## 3R-copper indium oxide
HSE06 results
computed widest gap near the Fermi level: 1.684 eV
computed gap between filled and empty levels: 1.684 eV

## Mg3ZnSe3Te (Pm)
r2SCAN results
density: 3.861 g/cm³
mean distance to the nearest neighbour: 2.542 Å
lattice constant a: 6.899 Å
lattice constant b: 4.260 Å
lattice constant c: 7.357 Å
β of the conventional cell: 90.29 °

## HfRuPdGa (I-4m2)
r2SCAN results
permittivity at 633 nm (ε1): 5.5
permittivity at 633 nm (ε2): 19

## InHfSbO6 (P-31c), at 600 K
r2SCAN results
lattice thermal conductivity (a): 4.8 W/(m K)
lattice thermal conductivity (b): 4.8 W/(m K)
lattice thermal conductivity (c): 4.1 W/(m K)

## NiPtCl6 (P-31c)
r2SCAN+U+rVV10 results
mean electron effective mass: 4.60 m_e

## tetragonal tungsten(VI) oxide (P4/nmm)
r2SCAN results
mean electronic permittivity: 5.82
expt.: WO3 (P21/c): electronic permittivity 5 (300 K)

## Ti2AuSi2 (P4/mbm)
r2SCAN results
interband ε2 (3 eV): 12
interband ε2 (5 eV): 11

## CdAl2SeS3 (P1)
r2SCAN results
remark: without LO-TO splitting
highest zone-center phonon frequency: 443 cm-1

## HgSiSe3 (P-1)
r2SCAN+rVV10 shifted to the HSE06 gap results
computed onset above band gap: 0.37 eV
onset of direct absorption at 10 per μm: 3.13 eV
direct absorption at 589 nm: 0.00 per μm
efficiency of an ideal solar cell 0.5 μm thick by direct absorption: 10.6 %

## Hg4CdSe5 (P3m1)
r2SCAN+rVV10 results
bulk modulus: 53 GPa

## Sr2MgHgAs4 (I-4m2)
HSE06 results
remark: doubtful: it includes the strain energy of another functional's geometry
formation energy: -0.7 eV/atom

## Mn3Fe2Sn(PO4)6 (P1)
r2SCAN+U shifted to the HSE06 gap results
computed onset above band gap: 0.74 eV
onset of direct absorption at 10 per μm: 3.53 eV
direct absorption at 589 nm: 2.6 per μm
efficiency of an ideal solar cell 0.5 μm thick by direct absorption: 16.1 %

## Mn5SnO12 (C2/m)
r2SCAN+U+rVV10 results
Curie Weiss temperature: 157 K

## TaMoCo6 (P4/mmm)
r2SCAN+rVV10 results
computed band gap: 0.0 eV

## Al2GeO4F2 (Pnma), (110) face, terminated by a half layer of O, with Al, O, O, GeF2, AlO, AlO, GeF2, O, O, Al and 2 O beneath
r2SCAN results
computed gap at face: 4.55 eV

## Sr2NdSbO6 (P21/c)
r2SCAN results
electron Frohlich coupling: 2.44
electron polaron binding: 147 meV
electron polaron mass: 0.92 m_e
hole Frohlich coupling: 6.40
mean longitudinal polar phonon: 58 meV

## Ba2Pt6SnSb (C2/m)
r2SCAN results
width of hyperbolic range: 0.00 eV
mean interband ε2 from 800 to 2500 nm: 29

## H_i at the PtSi(110)/Si0.5Ge0.5(111) interface, 1.25×10¹⁴ per cm²
HSE06 results
remark: another sort of site lies lower; an idealized interface; the same calculation in r2SCAN failed its lab check
segregation energy (from the interior of Si0.5Ge0.5): -1.65 eV
segregation energy (from the interior of PtSi): -1.58 eV
partition energy (inside PtSi less inside Si0.5Ge0.5): -0.07 eV

## wurtzite gallium(III) phosphide (P63mc), nitrogen-for-phosphorus substitution, in the growth that favours it most
r2SCAN with HSE06 band edges results
formation energy with Fermi level at valence band top (charge 0): 1.29 eV
formation energy with Fermi level at valence band top (charge -1): 3.52 eV
formation energy with Fermi level at valence band top (charge -2): 6.08 eV

## CoMnS4 (P21/c)
r2SCAN results
spin polarisation at Fermi level: 100 %

## orthorhombic VIr, (100) face, V-terminated, with V beneath and, on the other side, terminated by 2 Ir, with V beneath
r2SCAN results
mean surface energy: 2.95 J/m²
mean tensile surface stress averaged over directions: 2.4 N/m

## GaCr3Se5 (C2/m)
r2SCAN results
field gradient Vzz (Ga): 2.24 ×10²¹ V/m²
field gradient's asymmetry (Ga): 0.41
quadrupole coupling size (Ga): 9.25 MHz
highest NQR line (Ga): 4.75 MHz

## Sn2Se3S (P-1), (-111) face, terminated by 2 Se, with 2 Sn beneath, from the bulk band edges
HSE06 results
surface ionization energy: 6.5 eV

## LiTlCl2 (Cmcm)
r2SCAN+rVV10 results
volume: 25 Å³/atom

## C8H6Br2Cl2CuN4 (P21/c), (100) face, Br-terminated, with Cl beneath, from the bulk band edges
HSE06 results
surface ionization energy: 7.1 eV

## TaTiPtAl3 (P63mc)
EAM (force field) results
remark: doubtful: it relaxed to a cell whose proportions differ from the given one's by over 8%
volume: 17 Å³/atom

## AgCuAl2S4 (I-42m)
r2SCANh results
computed band gap: 2.5 eV

## SrLuCuS3 (Cmcm)
r2SCAN results
mean Bader charge (Sr): 1.56 e
mean Bader charge (Lu): 1.97 e
mean Bader charge (Cu): 0.39 e
mean Bader charge (S): -1.30 e

## LaCrO3 (Pnma)
r2SCAN+U results
volume: 12 Å³/atom
expt.: volume 11.71 Å³/atom (diffraction)

## ScCu2Al2 (I4/mmm)
r2SCAN results
interband ε2 (3 eV): 15
interband ε2 (5 eV): 8.3

## Y4PNS2 (P2/m)
r2SCAN+SOC results
density of states within about 0.2 eV of the Fermi level: 0.283 states/eV per atom

## Ba5Bi5O13 (C2)
HSE06 results
computed least direct gap: 0.71 eV
computed band gap with spin-orbit coupling: 0.62 eV